First-principles data

## NiGeTe4 (#10)
r2SCAN+rVV10 results
bandwidth of hyperbolic dispersion: 0.00 eV
mean imaginary part of the interband dielectric function from 800 to 2500 nm: 36

## K4AuBr2Cl (#10)
r2SCAN+rVV10 results
splitting of the top two valence bands: 0.90 eV

## CaPbTi2O6 (#38)
r2SCAN results
Bader volume averaged over Ca sites: 12.1 Å³
Bader volume averaged over Pb sites: 20.0 Å³
Bader volume averaged over Ti sites: 7.3 Å³
Bader volume averaged over O sites: 13.4 Å³

## RbAl(SeO3)(SeO4) (#166)
r2SCAN with spin–orbit coupling results
spin splitting of the valence band: 0.00 meV
spin-splitting coefficient α_VB: 0.00 eV Å
spin splitting Δ_CB: 0.00 meV
k-linear conduction-band spin-splitting coefficient: 0.00 eV Å

## SrPd5(10-10) (P6/mmm) grown on Ga2O3(10-11) (R-3c)
r2SCAN+rVV10 results
shortest nearest-neighbor distance across the interface: 2.18 Å
interface dipole barrier: -2.36 eV

## SrSnS3 (#62)
r2SCAN+rVV10 results
heat of formation: -1.34 eV per atom

## BiSeI (#11)
rev-vdW-DF2 results
atomic volume: 35.6 Å³/atom
measured: BiSeI (Pnma): volume = 32.34 Å³/atom (293 K, diffraction)

## LiNiSnO4 (#74), start: HSE06
DFT (HSE06) results
HSE06 starting-point band gap for G0W0: 2.04 eV

## OF2 (#41)
r2SCAN+rVV10 results
atomic volume: 13.9 Å³/atom

## LaMg3Bi3 (R-3), Mg on La's site, in the growth that favours it most
r2SCAN+rVV10 with HSE06 band edges results
formation energy at the VBM for charge state 0: 0.75 eV
formation energy at the VBM for charge state -1: 0.76 eV

## TbPO4 (I41/amd), Mn on Tb's site, in the growth that favours it most
r2SCAN with HSE06 band edges results
formation energy at the VBM for charge state 0: 1.77 eV
formation energy at the VBM for charge state -1: 3.46 eV
formation energy at the VBM for charge state -2: 11.44 eV
formation energy at the VBM for charge state -4: 26.14 eV

## BaBiBS4 (#12), tin incorporated on the bismuth sublattice (Sn_{Bi}), defect formation energy minimized over growth conditions
r2SCAN with HSE06 band edges results
remark: further charges may be stable
defect formation energy E^f for a mid-gap Fermi level: 0.14 eV

## Ca2ScF7 (#14)
r2SCAN results
m_e* (9° from [100]): 44 m₀

## Ti2GaN (#160)
r2SCAN results
density of states at the Fermi level: 0.43 per eV per atom

## Mg2HfZr2 (#139)
r2SCAN results
single-crystal elastic constant C11: 142 GPa
single-crystal elastic constant C12: 22.1 GPa
single-crystal elastic constant C13: 54.8 GPa
single-crystal elastic constant C33: 77.9 GPa
single-crystal elastic constant C44: 66.9 GPa
single-crystal elastic constant C66: 26.2 GPa

## Cu3Au-type TiIr3
PBEsol results
lowest optical-branch frequency at the BZ center (negative for an imaginary mode): 133.6 cm^-1
electron-phonon coupling parameter: 0.394
mean free path of electrons at 300 K: 7.928 nm

## A-site-ordered perovskite SrCu3Sn4O12
r2SCAN shifted to the HSE06 gap results
long-wavelength refractive index: 2.04
electronic contribution to the dielectric constant: 4.16
refractive index n (λ = 589 nm): 2.10
V_d: 24
direct optical absorption onset E_onset at 1 μm⁻¹: 3.66 eV
calculated excess of the optical onset over the energy gap: 0.57 eV

## MoTeO6 (R-3), Tb on Mo's site
HSE06 results
remark: 4f levels left out
transition level ε(3+/+) measured from the VBM: 1.64 eV
transition level ε(3+/+) measured down from the CBM: 1.23 eV

## non-crystalline Ge44Sb21S23Se12
r2SCAN+rVV10 results
remark: a learned potential made the glass
density ρ: 4.74 g/cm³

## BaMg2FeH8 (#164)
r2SCAN results
E_hull: 0.0 meV/atom
cohesion energy: 2.84 eV per atom
density ρ: 3.37 g/cm³

## BaCoZn2Ga (#123)
r2SCAN results
density of states at the Fermi level: 0.28 per eV per atom

## Y3Pt2Al3 (#62)
r2SCAN results
ρ × λ (worst axis): 49.2 ×10⁻¹⁶ Ω m²

## InGeWO6 (#102), absolute temperature 600 K
r2SCAN+U results
lattice thermal conductivity along the a axis: 7.1 W/(m·K)
lattice contribution to the b-axis thermal conductivity: 7.1 W/(m·K)
c-axis lattice thermal conductivity: 6.8 W/(m·K)

## KRaGdWO6 (#216)
r2SCAN with spin–orbit coupling results
gadolinium orbital moment m_orb for S ∥ a: 0.011 μB